First-principles data

| Formula | Symmetry | System | Method | Result | measured |
|---|---|---|---|---|---|
| anticotunnite magnesium germanide (Mg2Ge) | - | element: Ge | r2SCAN, harmonic, at constant volume | Cv (r2SCAN, harmonic, T = 298 K) 69.9 J/(mol K) | Mg2Ge (Fm-3m): heat capacity = 16.62 cal/(mol K) (298 K) |
| CaCdSn | P-62m | - | PET-OMAD, quasi-harmonic to first order, at constant pressure, on a structure that the potential relaxed and DFT didn't | heat capacity at constant pressure at 300 K by a learned potential 75.0 J/(mol K) | - |
| PdZnF6 | R-3 | - | PBEsol | min. optical phonon freq. at Γ (imag. as negative) 136.0 1/cm; mode-averaged Grüneisen parameter at T = 300 K 0.706; Cp (300 K) 166.64 J/(mol K); 298.15 K entropy 186.64 J/(mol K) | - |
| CsCl-type YCu | - | - | PBEsol | average linear CTE at 300 K 12.96 ×10⁻⁶ K⁻¹; mode-averaged Grüneisen parameter at T = 300 K 1.481; Cp (300 K) 50.36 J/(mol K); 298.15 K entropy 86.00 J/(mol K) | - |
| PbLaLuS4 | Pnma | element: Pb | a learned potential, harmonic, on a structure that the potential relaxed and DFT didn't | MLIP zero-point energy E_ZPE 30.8 meV per atom; vibrational entropy at 298 K by a learned potential 248.5 J/(mol K); average vibrational frequency of Pb from a machine-learning potential 66 1/cm; MLIP-predicted per-axis RMS thermal displacement of Pb atoms at 298 K 0.113 Å | - |
| dolomite CaMgC2O6 | R-3 | - | PET-OMAD-S (machine-learned potential) | min. optical phonon freq. at Γ (imag. as negative) 142.7 1/cm; average linear CTE at 300 K 8.582 ×10⁻⁶ K⁻¹; mode-averaged Grüneisen parameter at T = 300 K 0.924; Cp (300 K) 158.1 J/(mol K); 298.15 K entropy 160.6 J/(mol K) | linear thermal expansion coefficient = 14 10⁻⁶/K (dolomite, ordered, powder, 298 to 1000 K, high P-T synchrotron X-ray diffraction), Grüneisen parameter = 1.087 (single crystal, 298 K, thermodynamic, with Hill average bulk modulus), heat capacity = 157.5 J/(mol K) (298.15 K, evaluated compilation), standard entropy = 155.18 J/(mol K) (298.15 K) |
| half-Heusler HfPtSn | - | - | r2SCAN, harmonic, at constant volume | Cv (r2SCAN, harmonic, T = 298 K) 72.0 J/(mol K) | - |
| Na4Zn3Ni9O16 | P-1 | - | r2SCAN, harmonic, at constant volume | Cv (r2SCAN, harmonic, T = 298 K) 637 J/(mol K) | - |
| Li8Ca3MgF16 | P4/nmm | - | r2SCAN, harmonic, at constant volume | Cv (r2SCAN, harmonic, T = 298 K) 574 J/(mol K) | - |
| BaPtSb | P-6m2 | - | PBEsol with the coupling to phonons | linear specific heat coefficient 9.11 mJ/(mol K²) | Sommerfeld coefficient = 6.87 mJ/(mol K²) (by heat capacity, on single crystals) |
| Ti2MoSnH2 | P4_2/mmc | element: H | a learned potential, harmonic, on a structure that the potential relaxed and DFT didn't | ω_upper/ω_lower of the lowest phonon gap (MLIP, 1 if none) 3.03; MLIP zero-point energy E_ZPE 101.5 meV per atom; vibrational entropy at 298 K by a learned potential 122.4 J/(mol K); average vibrational frequency of H from a machine-learning potential 1261 1/cm; MLIP-predicted per-axis RMS thermal displacement of H atoms at 298 K 0.128 Å | - |
| ScTiO3 | Pnma | - | r2SCAN+U, harmonic | ω_upper/ω_lower of the lowest-lying phonon gap (r2SCAN+U, 1 if none) 1; phonon zero-point energy EZP from r2SCAN with a Hubbard U correction 66.7 meV per atom; phonon entropy at 298 K calculated with r²SCAN+U 90.5 J/(mol K) | - |
| rock salt cesium fluoride (CsF) | Fm-3m | - | PBEsol | average linear CTE at 300 K 36.12 ×10⁻⁶ K⁻¹; mode-averaged Grüneisen parameter at T = 300 K 1.817; Cp (300 K) 51.54 J/(mol K); 298.15 K entropy 93.40 J/(mol K) | linear thermal expansion coefficient = 31.7 10⁻⁶/K, Grüneisen parameter = 1.49 (298.15 K, thermodynamic), heat capacity = 50.7 J/(mol K) (298 K), standard entropy = 92.8 J/(mol K) (298 K) |
| rock-salt MgSe | Fm-3m | - | PET-OMAD-S (machine-learned potential) | average linear CTE at 300 K 19.70 ×10⁻⁶ K⁻¹; mode-averaged Grüneisen parameter at T = 300 K 1.926; Cp (300 K) 48.76 J/(mol K); 298.15 K entropy 67.54 J/(mol K) | heat capacity = 47.98 J/(mol K) (rock salt, 298 K), standard entropy = 62.76 J/(mol K) (rock salt, 298 K) |
| indium antimonide (InSb) | - | - | PBEsol | average linear CTE at 300 K 5.285 ×10⁻⁶ K⁻¹; mode-averaged Grüneisen parameter at T = 300 K 0.583; Cp (300 K) 48.50 J/(mol K); 298.15 K entropy 88.82 J/(mol K) | linear thermal expansion coefficient = 5.04 10⁻⁶/K (I, single crystal, 300 K), Grüneisen parameter = 0.8, heat capacity = 49.6 J/(mol K) (300 K, listed as cv), standard entropy = 86.2 J/(mol K) (298.15 K) |
| Ca4BiTe2I | Cmmm | - | a learned potential, harmonic, on a structure that the potential relaxed and DFT didn't | ω_upper/ω_lower of the lowest phonon gap (MLIP, 1 if none) 1.19; MLIP zero-point energy E_ZPE 21.7 meV per atom; vibrational entropy at 298 K by a learned potential 342.4 J/(mol K) | - |
| CuBe | Cmcm | - | a learned potential, harmonic, on a structure that the potential relaxed and DFT didn't | ω_upper/ω_lower of the lowest phonon gap (MLIP, 1 if none) 1.12; MLIP zero-point energy E_ZPE 56.2 meV per atom; vibrational entropy at 298 K by a learned potential 43.8 J/(mol K) | - |
| lutetium (Lu) | P6_3/mmc | - | PBEsol | 298.15 K entropy 50.06 J/(mol K) | standard entropy = 50.96 J/(mol K) (hcp, 298.15 K) |
| MgTi2CN2 | P-3m1 | - | r2SCAN, quasi-harmonic to first order, at constant pressure, with the electrons' part, if any | r2SCAN isobaric heat capacity at 300 K 109.8 J/(mol K) | - |
| CaNbO4H | P2_1 | - | a learned potential, harmonic, at constant volume, on a structure that the potential relaxed and DFT didn't | harmonic heat capacity at 298 K by a learned potential 118.3 J/(mol K) | - |
| L12 Ni3Ge | Pm-3m | - | PET-OMAD-S (machine-learned potential) | min. optical phonon freq. at Γ (imag. as negative) 173.0 1/cm; average linear CTE at 300 K 12.05 ×10⁻⁶ K⁻¹; mode-averaged Grüneisen parameter at T = 300 K 2.143; Cp (300 K) 94.60 J/(mol K); 298.15 K entropy 115.68 J/(mol K) | - |
| zinc selenide (ZnSe) | - | - | PBEsol, quasi-harmonic to first order, at constant pressure, with the electrons' part, if any | isobaric heat capacity Cp at 300 K (PBEsol) 47.6 J/(mol K) | heat capacity = 49 J/(mol K) (sphalerite) |
| YScInN3 | P3m1 | - | PET-OMAD-S (machine-learned potential) | min. optical phonon freq. at Γ (imag. as negative) 107.4 1/cm; average linear CTE at 300 K 9.573 ×10⁻⁶ K⁻¹; basal-plane linear expansion coefficient α⊥ at 300 K 10.03 ×10⁻⁶ K⁻¹; linear expansion coefficient α∥c at 300 K 8.665 ×10⁻⁶ K⁻¹; mode-averaged Grüneisen parameter at T = 300 K 1.891; Cp (300 K) 124.38 J/(mol K) | - |
| wurtzite aluminum arsenide (AlAs) | - | - | PBEsol | 298.15 K entropy 55.88 J/(mol K) | AlAs (F-43m): standard entropy = 60.25 J/(mol K) (298.15 K) |